Calculated properties

Within HSEsol, scheelite-type NaIO<sub>4</sub> (No. 88) is found to have a mean atomic volume of 13.6 Å^3/atom. Measurements on NaIO4 (I41/a) find a volume of 14.18 Å³/atom (diffraction). Within PBEsol, Na4AgI5 (Immm) (remark: without LO-TO splitting) is found to have a highest phonon wavenumber at q = 0 (without LO–TO splitting) of 165 cm⁻¹. Within r2SCAN, YPd<sub>3</sub>Zn<sub>9</sub> (No. 12) is found to have a real dielectric function ε<sub>1</sub>(633 nm) of -13 and an ε<sub>2</sub> at 633 nm of 11. Within EV93, SrAsPN<sub>4</sub> (No. 9) is found to have a conduction-band effective mass of 0.72 m0. Zr3CBiN (P-3m1) was studied in r2SCAN, where its average net Bader charge per Zr atom equals 1.69 e, its average net Bader charge per C atom equals -2.13 e, its average net Bader charge per Bi atom equals -0.95 e and its average net Bader charge per N atom equals -1.98 e. Cr<sub>3</sub>Nb(PO<sub>4</sub>)<sub>6</sub> (No. 146) was studied in HSE06, where its max. abs. magnetic moment per Cr atom (within atomic spheres) equals 1.71 μ_B. AgCuBi (No. 139) (uniaxial strain ∥ [100]: +2.4%, transverse dimensions constant) was studied in TPSS, where its density of states within about 0.2 eV of the Fermi energy equals 0.456 states/eV per atom. Within HSE06, RbCrMo2O8 (P-3m1) is found to have a max. abs. magnetic moment per Cr atom (within atomic spheres) of 2.40 μ_B. Within r2SCAN, HfZrNiSi2 (C2/m) is found to have a bulk modulus B<sub>0</sub> of 169 GPa. C<sub>22</sub>H<sub>32</sub>N<sub>2</sub>O<sub>5</sub> (No. 1) was studied in r2SCAN+rVV10, where its B/G equals 2.49, its longitudinal elastic wave velocity (v<sub>l</sub>) equals 3.50 km/s, its v<sub>t</sub> equals 1.79 km/s, its Debye velocity equals 2.00 km/s, its characteristic Debye temperature Θ equals 292 K and its minimum lattice contribution to the thermal conductivity equals 0.94 W/m·K. Within r2SCAN, V<sub>Ti</sub><sup>×</sup> in CoTi<sub>2</sub>Si<sub>2</sub> (No. 127) (supercell size: 30 atoms, reference: pure elements) is found to have an E<sub>f</sub> of 3.22 eV. SrFeCl<sub>4</sub> (No. 98) was studied in r2SCAN+U+rVV10, where its V<sub>zz</sub>(Sr) equals 1.28 ×10²¹ V/m², its asymmetry parameter η of the Sr EFG tensor equals 0.85, its Sr quadrupolar coupling constant C<sub>Q</sub> (absolute value) equals 9.41 MHz, its frequency of the uppermost Sr NQR line equals 1.47 MHz, its V<sub>zz</sub>(Fe) equals 20.9 ×10²¹ V/m² and its asymmetry parameter η of the Fe EFG tensor equals 0.00. Ag<sub>6</sub>SiO<sub>4</sub>(SO<sub>4</sub>) (No. 141) (at 300 kelvin) was studied in r2SCAN, where its median MFP of heat-carrying phonons equals 11 nm, its κ-weighted median phonon speed equals 1.8 km/s and its median relaxation time of heat-carrying phonons equals 5.3 ps. Within r2SCAN, Ni4CuAl2 (P21/m) is found to have a bulk resistivity times mean free path along the axis where the product is largest of 10.8 ×10⁻¹⁶ Ω m². Within r2SCAN, Pt9Zn2Sn (P4/mmm) is found to have an interband ε<sub>2</sub> at 3 eV of 14 and an interband ε<sub>2</sub> at 5 eV of 6.8. Within r2SCAN+rVV10, Na4La3NpTe8 (R-3m) is found to have a ΔH<sub>f</sub> of -1.57 eV/atom. La8RuAg2 (C2/m) was studied in r2SCAN, where its interband ε<sub>2</sub> at 0.5 eV equals 99, its interband ε<sub>2</sub> at 0.75 eV equals 62, its interband ε<sub>2</sub> at 1 eV equals 48, its interband ε<sub>2</sub> at 1.25 eV equals 37, its interband ε<sub>2</sub> at 1.5 eV equals 28 and its interband ε<sub>2</sub> at 2 eV equals 20. Within r2SCAN, HfZrAgAu (No. 99) is found to have a bulk resistivity times mean free path along the axis where the product is largest of 18.2 ×10⁻¹⁶ Ω m². Within r2SCAN, Ba<sub>3</sub>Ag<sub>3</sub>Au<sub>2</sub> (No. 63) is found to have a theoretical electronic band gap E<sub>g</sub> with SOC included of 0.00 eV. Within r2SCAN, Ba3Pd2ScO9 (P-3m1) is found to have a mean atomic volume of 13.4 Å^3/atom. Within r2SCAN+rVV10, monolayer ZrSe2 on Bi(0001) is found to have an unrelaxed interfacial cleavage energy of 0.329 J/m², an interface distance d of 3.12 Å, a WF of the contact of 4.22 eV and a VL shift on addition of the two-dimensional layer of 0.876 eV. Within r2SCAN+rVV10, KEuI<sub>3</sub> (No. 63) is found to have a m<sub>e</sub>*[100] of 0.32 m0, a m<sub>e</sub>* along b of 0.87 m0 and an effective mass of electrons along the crystallographic c axis of 1.9 m0. 2H-NbS<sub>2</sub> (+2.4% (0001) biaxial strain, out-of-plane dimension fixed) was studied in BEEF-vdW, where its density of states within about 0.2 eV of the Fermi energy equals 1.042 states/eV per atom, its E<sub>strained</sub> − E<sub>unstrained</sub> equals 15.19 meV/atom and its ⟨σ<sub>∥</sub>⟩ (tension positive) equals 4.748 GPa. Within r2SCAN with HSE06 band edges, N<sub>O</sub> in Ti<sub>2</sub>SnO<sub>6</sub> (No. 162) is found to have a PL band width W(300 K) for hole capture by the -1 state of 0.64 eV.